crystal, space group, case, method, remark, result, expt.
BaCd2Sb (barium cadmium antimonide), #99, -, PBEsol, -, "bulk resistivity × MFP, directional mean 24.53 10⁻¹⁶ Ω m²; basal-plane ρλ 26.28 10⁻¹⁶ Ω m²; (ρλ)_c 21.65 10⁻¹⁶ Ω m²; Poisson's ratio (Voigt–Reuss–Hill average) 0.410; v_L (polycrystal) 2.565 km/s; polycrystalline transverse sound velocity 1.003 km/s", -
C12H8CuN8NiO4, #15, -, r2SCAN+rVV10, -, absolute value of the nuclear quadrupole coupling constant of nickel 2.33 MHz; frequency of the uppermost Ni NQR line 1.16 MHz, -
intermetallic La3RhPd, #14, -, r2SCAN, -, average QTAIM charge of La 1.16 e; average QTAIM charge of Rh -1.85 e; average QTAIM charge of Pd -1.61 e, -
Co2BC, #187, -, PBEsol, -, enthalpy of formation 0.17 eV/atom, -
LaCuHf2N4 (lanthanum copper hafnium nitride), #63, Vac_Hf, r2SCAN with HSE06 band edges, -, emission linewidth at room temperature for hole capture by the -3 charge state 0.27 eV, -
α-GeSe, -, -, rev-vdW-DF2, -, cell volume per atom 23.5 Å3/atom, volume = 22.91 Å³/atom (diffraction)
La3Cu2Ag, P4/mmm, -, r2SCAN, -, single-crystal elastic constant C11 80.8 GPa; single-crystal elastic constant C12 41.5 GPa; single-crystal elastic constant C13 43.9 GPa; single-crystal elastic constant C33 77.5 GPa; single-crystal elastic constant C44 21.8 GPa; single-crystal elastic constant C66 21.1 GPa, -
Cr3GeN, #115, -, r2SCAN, -, Cr 3d partial density of states at the Fermi level per eV per Cr atom 0.84; Ge 4s partial density of states at the Fermi level per eV per Ge atom 0.14; Ge 4p partial density of states at the Fermi level per eV per Ge atom 0.35; N 2p partial density of states at the Fermi level per eV per N atom 0.083, -
Rb2CaMgAs2, P-4m2, -, PBEsol, doubtful, static ε_r 12.1, -
BaMnSnF6 (barium manganese tin fluoride), #143, -, r2SCAN+U, without LO-TO splitting, highest-frequency Γ mode without LO–TO splitting 419 cm-1, -
TaIr5, Cmmm, "(010) surface, 11.6 Å film", PET-OMat-S (machine-learned potential), -, surface energy 2.44 J/m^2, -
intermetallic Ti5FeIr4, #123, -, r2SCAN, -, imaginary part of the dielectric constant due to interband transitions at 3 eV 23; imaginary part of the dielectric constant due to interband transitions at 5 eV 14, -
tetragonal AlInAs2(001) [zincblende (100)]/orthorhombic BaZnOS(010) interface, -, -, r2SCAN+rVV10, -, ideal work of separation (W_sep) 0.51 J/m^2; shortest nearest-neighbor distance across the interface 2.65 Å; interfacial dipole energy 0.57 eV, -
intermetallic Sr2PdPt4Ga3, #115, -, r2SCAN, -, Sr 4d partial density of states at the Fermi level per eV per Sr atom 0.37; Pd 4d partial density of states at the Fermi level per eV per Pd atom 0.43; Pt 5d partial density of states at the Fermi level per eV per Pt atom 0.22; Ga 4s partial density of states at the Fermi level per eV per Ga atom 0.085; Ga 4p partial density of states at the Fermi level per eV per Ga atom 0.42, -
MnInF3, P-1, -, r2SCAN+U+rVV10, -, energy above the ground-state hull 88 meV atom⁻¹; density ρ 4.69 g/cm³, -
cubic BN, -, Cu_i, r2SCAN with HSE06 band edges, -, unpaired electron count at charge +2 1; unpaired electron count at charge +1 0.00; unpaired electron count at charge 0 1; unpaired electron count at charge -1 0.00, -
Cs2AcPuO6 (cesium actinium plutonium oxide), #225, -, r2SCAN+U, -, average volume of cesium atoms by Bader partitioning 30.3 Å^3; average volume of actinium atoms by Bader partitioning 21.9 Å^3; average volume of plutonium atoms by Bader partitioning 13.0 Å^3; average volume of oxygen atoms by Bader partitioning 15.1 Å^3, -
TlLuTe2 (thallium lutetium telluride), #166, -, r2SCAN+rVV10, -, in-plane (ab) electron effective mass 0.34 m0; electron effective mass along c 1.9 m0, -
K4NiO4 (potassium nickel oxide), #137, -, r2SCAN+U, -, potassium electric field gradient (V_zz) 1.81 ×10²¹ V/m²; K quadrupolar asymmetry parameter η_Q 0.63; absolute value of the nuclear quadrupole coupling constant of potassium 2.64 MHz; frequency of the uppermost K NQR line 1.40 MHz; nickel electric field gradient (V_zz) -13.0 ×10²¹ V/m²; Ni quadrupolar asymmetry parameter η_Q 0.00, -
BaSc2Te4 (barium scandium telluride), #62, Te_i, r2SCAN+rVV10 with HSE06 band edges, further charges may be stable, E(0/2-) - E_VBM 1.00 eV; E_CBM - E(0/2-) 0.04 eV, -
β-AlIn0.5Ga0.5O3/β-(In0.25Ga0.75)2O3 interface (substrate: β-(In0.25Ga0.75)2O3(001)), -, -, a dielectric-dependent hybrid + spin-orbit coupling, -, conduction band offset (β-(In0.25Ga0.75)2O3 relative to β-AlIn0.5Ga0.5O3) -0.373 eV; calculated bandgap of β-AlIn0.5Ga0.5O3 4.989 eV; calculated bandgap of β-(In0.25Ga0.75)2O3 4.404 eV, -
Cd6S3Se2Te, #156, -, r2SCAN, -, electron band mass 0.11 m0, -
Ga4As3P, #215, "As_i, in the growth that favours it most", r2SCAN with HSE06 band edges, -, formation energy for E_F in the middle of the band gap 3.76 eV, -
L12 CrPt3, #221, -, r2SCAN, -, DOS near E_F (about ±0.2 eV) 1.247 states/eV per atom; electron spin polarization in an energy window around E_F 50.64 %; highest spin moment of any atom 3.183 Bohr magnetons, "ordered moment = 2.22 μB (for Cr, 300 K, ordered alloy)"